Simulation summary

- MgSmZn₂ in Fm3̄m, cubic: the Hubbard-I limit (on PBEsol, with multiplets scaled to measurement) energy of the unoccupied 4f level above the Fermi level 1.20 eV, lanthanide valence in the Hubbard-I approximation 3